{"formula": "hafnium sulfide HfS2", "sg": "C2/m, no. 12", "xc": "r2SCAN meta-GGA", "cell volume per atom [Å^3/atom]": 22.6}
{"formula": "lithium cobalt oxide LiCoO2", "sg": "Fd-3m, no. 227", "case": "temperature: 300", "xc": "Boltzmann equation in PET-MAD, on a structure that the potential relaxed and DFT didn't", "relative coherence contribution to the lattice thermal conductivity at 300 K (BTE, machine-learned potential) [%]": 3.57, "Γ_4ph/Γ_total of heat-carrying modes (300 K, BTE, ML potential) [%]": 5.4, "thermal-conductivity-weighted median phonon mean free path at 300 K from the BTE with a machine-learning interatomic potential [nm]": 58.4, "lattice contribution to the a-axis thermal conductivity at 300 K (MLFF + BTE) [W/(m·K)]": 14.51, "lattice contribution to the thermal conductivity along b at 300 K (Boltzmann transport, ML interatomic potential) [W/(m·K)]": 14.51, "MLIP-based BTE lattice thermal conductivity along c at 300 K [W/(m·K)]": 14.51, "experiment": "LiCoO2 (R-3m): thermal conductivity 4 W/(m K) (polycrystal, 280 K, steady-state)"}
{"formula": "FeGdO3 perovskite", "xc": "vdW-DF2", "E_form [eV atom⁻¹]": -2.69, "experiment": "formation enthalpy -1360 kJ/mol (298.15 K, solid-state electrochemical cells and DSC)"}
{"formula": "Bi2O2S", "sg": "Pnnm, no. 58", "xc": "r2SCAN meta-GGA", "G [GPa]": 30, "Young's modulus of elasticity [GPa]": 77}
{"formula": "K4NaH5", "sg": "R-3m", "xc": "r2SCAN meta-GGA", "E_form [eV atom⁻¹]": -0.27}
{"formula": "Mg2Mn(PO4)2", "sg": "P21/c", "xc": "r2SCAN with spin–orbit coupling", "magnetic anisotropy energy density [MJ/m³]": 0.028, "magnetic anisotropy energy (MAE) [meV per magnetic atom]": 0.029}
{"formula": "potassium neodymium actinium sulfide K4NdAc3S8", "sg": "R-3m, no. 166", "xc": "r2SCAN+rVV10 shifted to the HSE06 gap", "real part of the refractive index at 589 nm with the electric field perpendicular to c": 2.23, "refractive index along the c axis at 589 nm": 2.11}
{"formula": "TaRb3Te2S2", "sg": "Fmm2, no. 42", "xc": "r2SCAN+rVV10", "⟨q_Bader⟩(Rb) [e]": 0.81, "⟨q_Bader⟩(Ta) [e]": 1.82, "⟨q_Bader⟩(Te) [e]": -1.04, "⟨q_Bader⟩(S) [e]": -1.07}
{"formula": "strontium copper silver nitride Sr2CuAgN", "sg": "P4/mmm, no. 123", "xc": "r2SCAN meta-GGA", "Drude plasma frequency [eV]": 4.04, "vF,rms [×10⁵ m/s]": 6.01, "product of electrical resistivity ρ and carrier mean free path λ [×10⁻¹⁶ Ω m²]": 18.4, "ωp,min [eV]": 3.32, "maximum Drude plasma frequency [eV]": 5.19, "ρλ product along the best axis [×10⁻¹⁶ Ω m²]": 11.2}
{"formula": "Ti-Ta-W compound TiTaW4", "sg": "Cmmm, no. 65", "xc": "DFT (PBEsol)", "resistivity ρ at 300 K [μΩ cm]": 7.6}
{"formula": "hurlbutite (CaBe2P2O8)", "xc": "r2SCAN meta-GGA", "E_form [eV atom⁻¹]": -2.91}
{"formula": "Ba-Zn-Bi compound Ba2ZnBi6", "sg": "C2/m, no. 12", "xc": "r2SCAN+rVV10", "Ba 5d projected DOS at the Fermi level (states/eV per Ba atom)": 0.31, "Zn 3d projected DOS at the Fermi level (states/eV per Zn atom)": 0.011, "Bi 6s projected DOS at the Fermi level (states/eV per Bi atom)": 0.031, "Bi 6p projected DOS at the Fermi level (states/eV per Bi atom)": 0.53}